Simulation summary

According to r2SCAN+rVV10, TlLaCd3Se5 in R3m, no. 160 has a density of 6.00 g/cc, a signed distance to the hull of all other phases (positive above) of 18 meV per atom and a cohesive energy E_c of 3.48 eV/atom.

At the r2SCAN+rVV10 level, Rb3NbTe4 in Cmc21, no. 36 shows a static ε_r of 7.7.

According to PET-OMAD-S (machine-learned potential), LiAu3 in Pm-3m (remark: without LO-TO splitting) has an ω_max(Γ) of 288 cm⁻¹.

At the r²SCAN level, B1 NbC (+1.5% uniaxial deformation along [001]) shows a ρ_0λ within the basal plane of 7.163 10⁻¹⁶ Ω m², a c-axis resistivity scaling figure of merit (ρ_0λ) of 7.302 10⁻¹⁶ Ω m², a strain energy of 4.528 meV per atom and a uniaxial stress (+ tensile, − compressive) of 8.583 GPa.

According to r²SCAN, Ra3Ba in Pm-3m has a formation energy per atom of 0.03 eV/atom.

At the PET-OMat-S (machine-learned potential) level, the (110) surface of Li3As in Fm-3m (6.5 Å film) shows a specific surface energy of 0.69 J/m^2.

At the r²SCAN level, MnCoSb in Pnma, no. 62 shows a largest local moment of 3.87 μB, a saturation magnetization of 1.18 T, an absolute spin polarisation at the Fermi level of 100 % and an E(lowest non-FM order) − E(FM) of 55 meV per magnetic atom. In experiments on MnCoSb (Fm-3m superstructure of C1b), the saturation moment per atom is 1.27 μB (stoichiometric bulk sample).

According to PBE+D3(BJ), a nanosheet of AgSbBr4 in P2/m, no. 10 (1-layer) has an energy of cleavage of 0.22 J/m^2.

At the r²SCAN level, Li6MgBr6Cl2 in Fm-3m, no. 225 shows a formation energy per atom of -1.81 eV/atom.

At the r²SCAN level, beta-brass (ZnCu) (remark: doubtful) shows an electrical resistivity at 300 K of 4.0 μΩ·cm. In experiments on it, the resistivity is 4 μΩ cm (β, 298 K, ordered, approximate, read from composition curve).

According to r²SCAN, LaPt3Si in P4mm has a density of 13.33 g/cc, a signed distance to the hull of all other phases (positive above) of -51 meV per atom, a cohesive energy E_c of 6.30 eV/atom and a DOS at the Fermi level of 0.62 per eV per atom.

According to r²SCAN, Ho3TaN4 in Pm-3m, no. 221 has a density of 11.62 g/cc and a DOS at the Fermi level of 0.192 per eV per atom.

According to PBE+U, Mn3Pb2O9 in Cc has a largest single-site spin moment (m_max) of 3.790 μB.

At the GW (G₀W₀@PBE) level, ZnO in F-43m (+0.75% biaxial strain in the (001) plane) shows a calculated VBM–CBM gap of 1.77 eV. Measurements on unstrained ZnO (zinc blende, F-43m) find a band gap of 3.27 eV.

According to r²SCAN, CrS in P63/mmc, no. 194 has a density of 4.37 g/cc, a cohesive energy E_c of 4.09 eV/atom and a DOS at the Fermi level of 0.401 per eV per atom. When it is measured, the density is 4.85 g/cm³ (hexagonal). When CrS (phase not stated) is measured, the cohesive energy is 824 kJ/mol (heats of formation).

According to GGA-PBE, face-centered cubic La has a V/N of 36.8 Å3/atom. Measurements on it find a volume of 37.13 Å³/atom (diffraction).

According to DFT-LDA, ordered NaMg0.75Zn0.25As in I-42m, no. 121 has a bulk modulus B of 40 GPa.

According to AM05, TiTaW2 in P4mm has a lowest q = 0 optical phonon frequency ν_opt (minus sign if imaginary) of 111.6 cm⁻¹.

At the PW91 level, CuPt in P-6m2 shows an average Fermi velocity of 7.604 10⁵ m/s, a Drude ħω_p (rms average over x, y and z) of 7.060 eV, an intraband plasma energy for polarisation parallel to the basal plane of 7.819 eV, a Drude plasma energy ħω_p along the c axis of 5.221 eV, a directionally averaged resistivity–mean free path product of 8.005 10⁻¹⁶ Ω m² and a ρ_0λ within the basal plane of 6.732 10⁻¹⁶ Ω m².

At the GGA-PBEsol level, RhCoNiAl3 in P4mm, no. 99 shows a total magnetic moment per atom of 0.07 μB per atom.

At the r2SCAN+rVV10 level, KNbSe2 in P63mc, no. 186 shows a total magnetic moment per atom of 0.00 μB per atom.

At the PBE against the same mixture level, Ti7N8 in Fm-3m, no. 225 (compare: mixture) shows a PBE energy relative to the mixture of competing phases of 11 meV per atom.

According to HSE, CsHgI2Br in Pmm2, no. 25 has a calculated smallest valence-to-conduction band separation at the same k-point of 2.51 eV.

According to PW91, a neutral W vacancy in NbWCN in Pmm2 (32-atom cell, from the pure elements) (remark: doubtful: it includes the strain energy of another functional's geometry) has a defect formation energy of 3.66 eV.